First-principles data

We ran PBE0 on YLiO2 [P63/mmc, No. 194] and found that its calculated lowest direct band-gap energy E_dir is 5.625 eV.
We ran evGW@r²SCAN on strontium molybdate [Cmcm, No. 63] and found that its calculated lowest direct band-gap energy E_dir is 7.352 eV.
We ran DD-r²SCANH on TiSi3C4 [P-4m2] (at 4 GPa) and found that its calculated lowest direct band-gap energy E_dir is 2.225 eV.
We ran HSE06+D3(BJ) on C8H5IN2O6 [P-1] and found that its calculated lowest direct band-gap energy E_dir is 3.216 eV.
When C22H17N [C2, No. 5] is calculated with TPSSh, the calculated lowest direct band-gap energy E_dir is 3.595 eV.
When C20H12N4S4 [C2/c, No. 15] is calculated with HSE06+D3(BJ) (remark: doubtful: the cell isn't fully relaxed), the calculated lowest direct band-gap energy E_dir is 1.918 eV, the isotropic shear modulus μ (Hill approximation) is 5.78 GPa, the Young's modulus (Voigt–Reuss–Hill average) is 14.82 GPa and the ν (Hill average) is 0.283.
When In5P3As2 [I-4m2] is calculated with HSE06, the calculated lowest direct band-gap energy E_dir is 0.943 eV. In the lab, In5P3As2 (alloy, F-43m) shows a band gap of 0.93 eV (film, 4 K, photoluminescence).
We ran HSE06 on GaAl2As2Sb [I-4m2] and found that its calculated lowest direct band-gap energy E_dir is 1.703 eV.
We ran PBEsol+D3 on tin diselenide [P21/c, No. 14] and found that its calculated lowest direct band-gap energy E_dir is 1.429 eV. In experiments on SnSe2 (CdI2 type, P-3m1), the smallest direct gap is 1.62 eV (single crystal, 300 K, forbidden direct transitions, optical absorption edge).
When HfS3 [P21/m] (+1% uniaxial strain along [100]) is calculated with HSE06+D3, the calculated lowest direct band-gap energy E_dir is 1.969 eV, the strain energy per atom is 0.582 meV per atom and the tension-positive uniaxial stress is 1.059 GPa. Experiment gives HfS3 (monoclinic ZrSe3-type, P21/m) a smallest direct gap of 2.3 eV (nanostructure, UV-vis-NIR absorption).
When the (001) face of ScIrO4 [P21/c, No. 14] (3.5 Å thick) is calculated with r²SCAN+rVV10, the calculated lowest direct band-gap energy E_dir is 0.715 eV.
We ran PBEsol on Hf3Si2GeN8 [Cm, No. 8] (at 10 gigapascals) and found that its calculated lowest direct band-gap energy E_dir is 0.626 eV.
When chlorine monofluoride [P21/c, No. 14] is calculated with B1WC, the calculated lowest direct band-gap energy E_dir is 3.671 eV.
When the (010) surface of In3GaP3Sb [Amm2] (12.5 Å film) is calculated with HSE06, the calculated lowest direct band-gap energy E_dir is 0.737 eV.
When ordered Ga0.25Al0.75P0.5Sb0.5 [P-4m2, No. 115] (+2% [001] uniaxial strain) is calculated with r2SCAN, the calculated lowest direct band-gap energy E_dir is 1.133 eV.
We ran RS-DDH on Pb3SnO6 [R-3, No. 148] (-1% [11-20] uniaxial strain) and found that its calculated lowest direct band-gap energy E_dir is 2.581 eV.
We ran HISS on the (110) face of Ti2RuNiSb2 [I-42d, No. 122] (10.6 Å thick) and found that its calculated lowest direct band-gap energy E_dir is 0.823 eV.
We ran PBEsol on In2O3 [C2/m] (+3% biaxial strain in the (001) plane, other dimensions held) and found that its calculated lowest direct band-gap energy E_dir is 0.473 eV. In the lab, unstrained In2O3 (cubic, Ia-3) shows a band gap of 2.8 eV (direct).
We ran HSE06 on Li3NbSe3Te [R3m, No. 160] and found that its calculated lowest direct band-gap energy E_dir is 3.128 eV.
We ran HSE06 on Bi2GeO5 [Cmc21] (+1% biaxial strain in the (100) plane) and found that its calculated lowest direct band-gap energy E_dir is 3.760 eV. When Bi2GeO5 (orthorhombic, Cmc21) is measured, the optical gap is 3.35 eV (powder, nanostructure, from absorption edge near 370 nm, nanosheet microflowers, UV-vis diffuse reflectance).
When tellurium disulfide [R-3m, No. 166] is calculated with r²SCAN+D3(BJ), the calculated lowest direct band-gap energy E_dir is 0.615 eV.
When the (110) face of Pb7S3Se4 [C2/m, No. 12] (8.3 Å thick) is calculated with HSE06, the calculated lowest direct band-gap energy E_dir is 1.621 eV.
When CdZn2O3 [P3m1, No. 156] is calculated with SCAN0, the calculated lowest direct band-gap energy E_dir is 2.313 eV.
When Ba3BrCl5 [Amm2, No. 38] is calculated with DD-RSH-CAM, the calculated lowest direct band-gap energy E_dir is 7.288 eV.
When the (100) surface of GaMoO4F [P4/nmm] (13.6 Å film) is calculated with r²SCAN+rVV10, the calculated lowest direct band-gap energy E_dir is 3.530 eV.
When BeCd2Te3 [Cmc21] (on the lattice of BeHg2Te3) is calculated with B1WC, the calculated lowest direct band-gap energy E_dir is 2.231 eV.
We ran HSE06 on MgPbSn2Te4 [P2/m] (+1.5% biaxial strain in the (001) plane) and found that its calculated lowest direct band-gap energy E_dir is 0.672 eV, its strain energy per atom is 2.864 meV per atom and its avg. in-plane stress (+ = tension) is 0.948 GPa.
When Al2PAs [P-4m2] is calculated with HSE06, the calculated lowest direct band-gap energy E_dir is 2.145 eV.
When SnBiSe3 [R-3, No. 148] (-1.6% (0001) biaxial strain) is calculated with r²SCANh, the calculated lowest direct band-gap energy E_dir is 0.942 eV.
When iron(II) sulfide [P63/mmc, No. 194] is calculated with HSEsol (remark: doubtful), the calculated lowest direct band-gap energy E_dir is 0.654 eV. In the lab, FeS (P-62c) shows a band gap of 0.1 eV (p-type).
We ran PBEsol0 on cubic indium nitride (+2.4% [111] uniaxial strain) and found that its calculated lowest direct band-gap energy E_dir is 0.924 eV. In experiments on unstrained InN (zincblende, F-43m), the band gap is 0.61 eV (direct).
When ordered HfS1.6Se0.4 [C2/m, No. 12] is calculated with r²SCAN+D3(BJ), the calculated lowest direct band-gap energy E_dir is 1.355 eV.